monoclinic Sc4AsP2Bi (P2/m) by r²SCAN+rVV10 => calculated VBM–CBM gap 0.00 eV
CaAgScS3 (P21/m), Sc on Ca's site, in the growth that favours it most by r²SCAN with HSE06 band edges => formation energy at the VBM for charge state +2 0.74 eV, formation energy at the VBM for charge state +1 0.29 eV, formation energy at the VBM for charge state 0 1.83 eV
monoclinic K2Nd2PaSe6 (C2/m) by r²SCAN+rVV10 => opposite-spin valence band edge below the VBM 1.77 eV, onset of opposite-spin states above the bottom of the conduction band 0.08 eV
tetragonal Mg2Ta2FeCoIr2 (P-4m2) by r²SCAN => volume magnetization μ0M 0.004 T, spin polarisation at the Fermi level 23 %
trigonal ErTmO2S (P3m1) by r²SCAN => mean atomic volume 15.7 Å^3/atom
rhombohedral BiFeO3 (R3c) by B3LYP => a 5.641 angstrom, unit-cell parameter c 14.278 angstrom; vs lab value: a = 5.578, c = 13.865 Å (powder XRD)
hexagonal ordered MoSe0.5S1.5 (P-6m2), at 300 K by r²SCAN+rVV10 => phonon frequency at which cumulative κ_lat reaches 50% of the total 104 cm⁻¹, phonon frequency at which cumulative κ_lat reaches 90% of the total 161 cm⁻¹
monoclinic LaFePdSb2 (P21/m) by r²SCAN => calculated band gap including spin-orbit coupling 0.00 eV
orthorhombic YZr3N4 (Cmmm) by r²SCAN => ρλ along the worst axis 10.3 ×10⁻¹⁶ Ω m²
orthorhombic PbSn3As4 (Cmmm) by r²SCAN => mean atomic volume 24.4 Å^3/atom
rhombohedral Ba3NpS6 (R-3c) by r²SCAN+rVV10 => in-plane (ab) hole effective mass 1.2 m₀, hole effective mass along the c axis 1.2 m₀
monoclinic Pb(IO3)2 (P21/c) by r²SCAN => mean Bader atomic volume of lead 21.5 Å3, mean Bader atomic volume of iodine 16.8 Å3, mean Bader atomic volume of oxygen 15.4 Å3
NaBa3TaO6 (R-3c), at 600 K by r²SCAN => 3rd-order/2nd-order force ratio in percent for thermal displacements with classical statistics 25, 4ph percentage of the scattering rate of heat-carrying modes 11, Wigner coherence term as a percentage of total κL 23
RaSnF6 (R-3), temperature: 300, mass of: Ra, mass: 137.3 by Boltzmann equation in the hybrid HSE06, with Ra's mass set to 137.3 => average κL at 300 K (HSE06 BTE, one element's mass modified) 1.22 W/(m·K), lattice thermal conductivity along the most conductive direction at 300 K from the Boltzmann transport equation (HSE06, atomic mass of one element changed) 1.38 W/(m·K), lowest directional κL at 300 K from the HSE06 phonon Boltzmann transport equation with one element's mass modified 1.14 W/(m·K), κL,max/κL,min at 300 K (HSE06 phonon BTE, mass of one element altered) 1.21, average κL without isotope scattering at 300 K (HSE06 BTE, one element's mass modified) 1.22 W/(m·K), mean relative phonon linewidth at 300 K (BTE, HSE06, one element's mass changed) 6.38 %
monoclinic HfSnS4 (P2/m), at 300 K by r²SCAN+rVV10 => phonon thermal conductivity along the a axis 5.0 W/(m·K), κL,b 8.9 W/(m·K), lattice part of the thermal conductivity along c 1.3 W/(m·K)
orthorhombic Fe9Sn (Cmmm) by r²SCAN => incompressibility 158 GPa
orthorhombic SnO2 (Pbca), +1.5% biaxial strain in the (001) plane by SevenNet-l3i5 (machine-learned potential) (remark: without LO-TO splitting) => top zone-centre optical mode 650 cm⁻¹; vs lab value: unstrained SnO2 (rutile, P42/mnm): highest zone-centre phonon = 782 cm⁻¹ (single crystal, B2g)
monoclinic Na3NiIn2O6 (C2/m) by HSE06 => maximum magnitude of the atomic-sphere moment μ(Ni) 0.94 Bohr magnetons
trigonal SrPdSbO6 (P312) by r²SCAN => Curie transition temperature 122 K, mean-field ordering temperature 165 K, Weiss temperature 165 K, magnon energy bandwidth 131 meV
monoclinic Ca2La2Pd2CuAg (Cm) by PET-OMat-S (machine-learned potential) => transverse sound velocity vt of the polycrystalline aggregate 1.714 km/s, θD^el 194.2 K
tetragonal Pd15AgBi4 (P4/mmm) by r²SCAN => silver electric field gradient (Vzz) 1.97 ×10²¹ V/m², (Vxx − Vyy)/Vzz at the Ag site 0.00
orthorhombic ordered Ga1.5Al0.5Br3 (Cmc21) by r²SCAN+rVV10 shifted to the HSE06 gap => lowest photon energy with direct absorption coefficient α_dir ≥ 1 μm⁻¹ 3.65 eV, calculated absorption onset relative to the band gap 0.15 eV, lowest photon energy with direct absorption coefficient α_dir ≥ 10 μm⁻¹ 4.07 eV, linear absorption coefficient (direct transitions, 589 nm) 0.00 per μm, ideal solar cell efficiency for a 0.5 μm thick absorber with direct absorption only 0.7 %
La3TaO7 (P-1) by r²SCAN => cohesion energy calculated with SO coupling 7.18 eV/atom
tetragonal Zr9S2(110) (I41/amd), outermost layer 2 Zr, subsurface 2 Zr by r²SCAN => surface relaxation Δz of the outer Zr atoms (relative to the slab center, outward positive) -0.31 angstrom